{"formula": "film of Fm-3m CaS(100) on Fdd2 Ba3P4(110)", "xc": "r²SCAN+rVV10", "separation work [J/m^2]": 0.394, "shortest interfacial contact distance [Å]": 2.77, "interface dipole barrier [eV]": 0.107}
{"formula": "Nb4Co5NiAl2", "sg": "Amm2, orthorhombic", "xc": "DFT (r2SCAN)", "average distance d_avg from Ni to the 12 nearest atoms [Å]": 2.618}
{"formula": "Cs2Li2SnO4", "sg": "P-1, triclinic", "case": "temperature: 300", "xc": "DFT (r2SCAN)", "lattice contribution to the thermal conductivity at 300 K, maximized over direction (Boltzmann equation, r2SCAN functional) [W/(m K)]": 0.98, "isotope-pure κ_ph at T = 300 K, averaged over directions (BTE, r2SCAN) [W/(m K)]": 0.87, "four-phonon contribution to the total scattering rate of heat-carrying phonons at 300 K (BTE, r2SCAN) [%]": 15.0, "thermal-conductivity-weighted median phonon mean free path at 300 K from r2SCAN BTE calculations [nm]": 7.8, "r2SCAN phonon thermal conductivity in the a direction at 300 K from Boltzmann transport theory [W/(m K)]": 0.93, "κ_L along b at 300 K (r2SCAN, phonon BTE) [W/(m K)]": 0.86}
{"formula": "MnRhGeO6", "sg": "P4_2nm, tetragonal", "xc": "r²SCAN+U", "bulk modulus divided by modulus of rigidity": 2.20, "longitudinal elastic wave velocity (v_l) [km/s]": 8.07, "transverse acoustic velocity [km/s]": 4.29, "average sound velocity [km/s]": 4.80, "Debye characteristic temperature [K]": 670, "minimum lattice thermal conductivity [W/(m K)]": 2.0}
{"formula": "Sr4Ni2O7", "sg": "C2/m, monoclinic", "xc": "r²SCAN+U", "remark": "the magnetic order is undecided", "net magnetization [Bohr magnetons per atom]": 0.15}
{"formula": "Zr2InC", "sg": "R3m", "xc": "DFT-PBEsol", "room-temperature resistivity [μΩ-cm]": 15.6}
{"formula": "Tl2AsOF5", "sg": "I4mm, tetragonal", "xc": "hybrid DFT (HSE06)", "theoretical electronic band gap [eV]": 4.55}
{"formula": "Mg4Pt2Au", "sg": "R-3m", "xc": "DFT (r2SCAN)", "elastic constant C11 [GPa]": 150, "elastic constant C12 [GPa]": 77.2, "elastic constant C13 [GPa]": 62.5, "elastic constant C33 [GPa]": 142, "elastic constant C44 [GPa]": 35.6, "elastic constant C14 [GPa]": -1.6}
{"formula": "Co4PtAl5", "sg": "P4/mmm, tetragonal", "xc": "DFT (r2SCAN)", "ħω_p [eV]": 4.08, "Fermi velocity v_F (rms) [×10⁵ m/s]": 5.46, "ρλ [×10⁻¹⁶ Ω m²]": 17.4, "plasma frequency along the direction where it is lowest [eV]": 4.03, "largest principal value of ω_p [eV]": 4.11, "product of bulk resistivity and mean free path (ρ_0λ) along the optimal axis [×10⁻¹⁶ Ω m²]": 17.2}
{"formula": "film of P4_12_12 Ti5Si4(001) on P4_2/mnm SnO2(110)", "xc": "r²SCAN+rVV10", "shortest interfacial contact distance [Å]": 1.85, "interface dipole barrier [eV]": -2.51}
{"formula": "ErNiZnSi2", "sg": "I-4m2", "xc": "DFT (r2SCAN)", "mean atomic volume [Å3/atom]": 15.4}
{"formula": "Gd3RuO7", "sg": "Cmc2_1, orthorhombic", "case": "neutral ruthenium vacancy (VRu), Ru-rich limit", "xc": "DFT (r2SCAN)", "defect formation energy without geometry optimisation [eV]": 11.08, "Δμ_tot [μ_B]": 0.0}
{"formula": "Y2RuPtC", "sg": "P4/mmm, tetragonal", "xc": "DFT (r2SCAN)", "Y 4d PDOS at E_F (states/eV/Y atom)": 0.31, "Ru 4d PDOS at E_F (states/eV/Ru atom)": 0.63, "Pt 5d PDOS at E_F (states/eV/Pt atom)": 0.35, "C 2p PDOS at E_F (states/eV/C atom)": 0.24}
{"formula": "Nb6Mn6Ge4BSb", "sg": "P-62m, hexagonal", "xc": "DFT (r2SCAN)", "net magnetization [Bohr magnetons per atom]": 0.00}
{"formula": "matlockite-type CaHCl", "xc": "DFT (r2SCAN)", "rigidity modulus [GPa]": 27.5, "E [GPa]": 68.4, "Poisson's ratio ν": 0.24, "calculated density [g/cc]": 2.54, "K [GPa]": 41.2, "universal anisotropy index A^U": 1.8, "observed": "density = 2.45 g/cm³ (PbClF type, 298 K)"}
{"formula": "CaCoNpO6", "sg": "P-31c, trigonal", "xc": "r²SCAN+U", "energy above the convex hull [meV atom⁻¹]": 83, "calculated density [g/cc]": 6.20, "formation energy with SOC [eV per atom]": -2.537}
{"formula": "NaCaBiCl6", "sg": "P-31c, trigonal", "xc": "r²SCAN+rVV10", "heat of formation [eV per atom]": -1.95}
{"formula": "ordered Mo0.5W2.5Ta", "sg": "Pm, monoclinic", "xc": "MS-PBEl", "density of states within about 0.2 eV of the Fermi energy [states/eV per atom]": 0.369}
{"formula": "CaY3Rh8", "sg": "R3m", "xc": "DFT (r2SCAN)", "Re ε_r at 633 nm wavelength": -16, "imaginary permittivity ε″ at 633 nm": 22}
{"formula": "PbVO3", "sg": "P4mm", "xc": "hybrid DFT (HSE06)", "mean atomic volume [Å3/atom]": 14.1, "observed": "volume = 13.45 Å³/atom (90 K, diffraction)"}
{"formula": "KRh2As2", "sg": "I4/mmm, tetragonal", "xc": "DFT (r2SCAN)", "u_rms,∥c(K, 298 K) [Å]": 0.137, "root mean square atomic displacement (K, ⊥ c, 298 K) [Å]": 0.134, "u_rms,∥c(Rh, 298 K) [Å]": 0.110, "root mean square atomic displacement (Rh, ⊥ c, 298 K) [Å]": 0.070, "u_rms,∥c(As, 298 K) [Å]": 0.098, "root mean square atomic displacement (As, ⊥ c, 298 K) [Å]": 0.086}
{"formula": "ZnSnAsP", "sg": "I2_12_12_1, orthorhombic", "xc": "DFT (r2SCAN)", "heat of formation [eV per atom]": -0.26}
{"formula": "CrF3", "sg": "Pm-3m, cubic", "xc": "r²SCAN+U", "splitting between the top valence band and the next same-spin band [eV]": 0.00}
{"formula": "PdAu8Al2", "sg": "C2/m, monoclinic", "xc": "DFT (r2SCAN)", "per-atom electron population of the occupied Pd(4d) states": 9.5, "occupied Pd 4d band center relative to the Fermi level [eV]": -2.16, "per-atom electron population of the occupied Au(5d) states": 9.7, "occupied Au 5d band center relative to the Fermi level [eV]": -4.87, "per-atom electron population of the occupied Al(3p) states": 2.5, "occupied Al 3p band center relative to the Fermi level [eV]": -4.81}
{"formula": "CsCdBr3", "sg": "P63/mmc", "case": "Se on Br's site", "xc": "r²SCAN+rVV10 with HSE06 band edges", "(3+/+) charge transition level above the VBM [eV]": 0.37, "(3+/+) charge transition level below the CBM [eV]": 3.75, "(+/0) charge transition level above the VBM [eV]": 1.31, "(+/0) charge transition level below the CBM [eV]": 2.81, "(0/-) charge transition level above the VBM [eV]": 1.70, "(0/-) charge transition level below the CBM [eV]": 2.42}
{"formula": "Hf2Zr4CoSn2", "sg": "Amm2, orthorhombic", "xc": "HISS", "theoretical electronic band gap [eV]": 0.00}
{"formula": "ZrSnS3", "sg": "Pnma, orthorhombic", "case": "sulfur vacancy (VS), Wyckoff position 4c at (0.27, 0.25, 0.22), growth conditions giving the defect its lowest formation energy", "xc": "r²SCAN+rVV10 with HSE06 band edges", "remark": "further charges may be stable", "formation energy for E_F in the middle of the band gap [eV]": 1.40}
{"formula": "Cs2TeI2Cl4", "sg": "I4/mmm, tetragonal", "xc": "r²SCAN+rVV10 shifted to the HSE06 gap", "theoretical optical absorption onset relative to E_g [eV]": 0.25, "direct-transition absorption onset at α = 10 × 10⁴ cm⁻¹ [eV]": 2.50, "direct absorption coefficient at 589 nm [per μm]": 0.00, "ideal solar cell efficiency for a 0.5 μm thick absorber with direct absorption only [%]": 11.8}
{"formula": "La2Fe2O3S2", "sg": "I4/mmm", "xc": "DFT (r2SCAN)", "mean atomic volume [Å3/atom]": 16.2}
{"formula": "Ca3Ag2Al4", "sg": "C2/m", "xc": "DFT (r2SCAN)", "perceptual lightness L*": 85, "a* value": -1, "b* coordinate in CIELAB colour space": 10, "C*_ab": 10}
{"formula": "CaPt2O6", "sg": "P-31m, trigonal", "xc": "hybrid DFT (HSE06)", "theoretical E_g (one spin channel) [eV]": 3.75}
{"formula": "Si", "sg": "Fd-3m", "case": "N migration by the interstitial mechanism, diamond-cubic, charge -1", "xc": "hybrid DFT (HSE06)", "migration barrier in all three dimensions [eV]": 0.48}